Computed values

Calculations on lithium indate in I4₁/amd, #141 with GLLB-SC yield a hole conductivity effective mass (directional harmonic mean) of 0.976 m_e. Calculations on AlRbSb₂ in Cm, #8 with r²SCAN+rVV10 yield a D_calc of 4.06 g/cm3, an E_hull (compound itself excluded from the hull) of 31 meV per atom and an E_coh of 2.93 eV/atom. Calculations on SbSe₂Tl in Pm, #6 with r²SCAN+rVV10 yield a D_calc of 6.87 g/cm3, an E_hull (compound itself excluded from the hull) of 30 meV per atom and an E_coh of 3.00 eV/atom. With r²SCAN+rVV10, against HSE06's band edges, we obtain for an In substitutional on Cd (In_Cd) in Cd₃Cl₈Tl₂ in R-3m, #166 a donor charge transition level below the conduction-band edge of 1.78 eV, an acceptor charge transition level referenced to the VBM of 2.83 eV and a deepest defect energy level (above the VBM or below the CBM, whichever is closer) of 1.78 eV. With DFT-PBEsol, we obtain for NiAs-type scandium monotelluride a D_calc of 5.818 g/cm3, an average nearest-neighbor distance of 2.911 Å, a cell parameter a of 4.053 Å, a unit-cell parameter c of 6.923 Å and an average Sc-site bond length (8 nearest neighbors) of 3.048 Å. In the lab, ScTe (P63/mmc) shows a density of 5.65 g/cm³ (hexagonal, 298 K) and a = 4.12, c = 6.748 Å (NiAs type). Calculations on GdCr2Ge2 in I4/mmm with DFT (r2SCAN) yield a D_calc of 7.37 g/cm3, an E_coh of 4.25 eV/atom and an electronic DOS g(E_F) of 0.41 per eV per atom. Calculations on AlMoRhRu in P4mm, #99 (with the lattice vectors of NbRuRhAl) with DFT (r2SCAN) yield an ab-plane ρ × λ of 7.985 10⁻¹⁶ Ω m² and a ρλ along the c-axis of 12.66 10⁻¹⁶ Ω m². With an estimate of Eu²⁺'s light (r²SCAN+U ΔSCF and a learned potential's force constants, scaled to measurement), we obtain for gamma-calcium orthosilicate an estimated energy of the Eu(II) 5d → 4f emission transition of 1.35 eV.